Compound, Space group, System, experiment, Method, Remark, Calculated bandgap energy [eV]
Ta5Nb2, "I4/mmm, No. 139", (001) plane strained biaxially by -3%, -, DFT-r2SCAN, -, 0.00
Mg3CdS4, "P-43m, No. 215", -, -, DFT-HSE06, -, 3.78
LuIn2S4, "Imma, No. 74", -, -, r2SCAN+rVV10, -, 0.00
YIrP, P-62m, -, -, DFT-PBEsol, -, 0.00
Tl5PaS5, "C2/m, No. 12", -, -, DFT-HSE06, -, 1.85
MgPt2Ni, "P4/mmm, No. 123", "AFM, alternating (001) planes", -, HSEsol, -, 0.00
AlVTe2O8, "P2_1/c, No. 14", -, band gap 2.9 eV (UV-vis diffuse reflectance), "HSE06, corrected for spin-orbit coupling", -, 4.29
YLu2NbO7, "Cmcm, No. 63", -, -, DFT-HSE06, -, 4.29
SrCrTi(PO4)3, "R3c, No. 161", -, -, DFT-HSE06, -, 3.91
AlSiCN, "P3m1, No. 156", -, -, DFT-HSE06, -, 4.43
Ga2AlBP3Sb, "P3m1, No. 156", 1:1 superlattice, -, HSEsol, -, 0.00
VRe7, "P4/mmm, No. 123", -, -, DFT-HSE06, -, 0.00
InSnF5, "Immm, No. 71", -, -, r2SCAN+SOC, -, 2.46
SrCaSiO4, "Cmcm, No. 63", -, -, DFT-HSE06, -, 5.96
In3GaS3Se3, "R3, No. 146", -, -, HLE16, -, 0.00
BaTiP2S8, "P-3, No. 147", (0001) plane strained biaxially by +1.5%, -, DFT-HSE06, -, 1.56
MnPt7, "I4/mmm, No. 139", -, -, DFT-PBEsol, -, 0.00
WO(PO4), C2/c, -, -, DFT-HSE06, -, 0.99
In2AlGaN2Sb2, "Pm, No. 6", -, -, DFT (LDA), -, 0.00
Cd8SeTe7, "P-42m, No. 111", -, -, HISS, -, 1.90
Ba3Sc2NbO9, "P-3m1, No. 164", -, -, DFT-HSE06, -, 0.00
MoWO6, "P3, No. 143", 1:1 superlattice, -, DFT (LDA), -, 2.30
RbAgZrTe2S, P21/m, -, -, DFT-HSE06, -, 0.56
Li3NbSe2Te2, "Cmm2, No. 35", -, -, DFT-HSE06, -, 2.49
HgCdC4N4S4, "I-4, No. 82", -1.5% [100] uniaxial strain, unstrained HgCdC4N4S4 (I-4): band gap 3.27 eV, DFT-PBEsol, doubtful: the cell isn't fully relaxed, 2.66
TlHBr2, "I4/mcm, No. 140", -, -, DFT-HSE06, -, 2.76
In2MoO6, "P4_2/mnm, No. 136", -, -, an optimally tuned hybrid with spin-orbit coupling, -, 2.49
HgGaO2, "C2/m, No. 12", -, -, DFT-HSE06, -, 0.82
HfRuCoAl, F-43m, -, -, DFT-HSE06, -, 0.57
Ba2H2BrI, "P4mm, No. 99", -, -, HSEsol, -, 3.65
Pb3CdZn2O6(OH)6, "P2_1/c, No. 14", -, -, DD-RSH-CAM with spin-orbit coupling, -, 2.65
SrCuGa, P63/mmc, -, -, DFT-HSE06, -, 0.00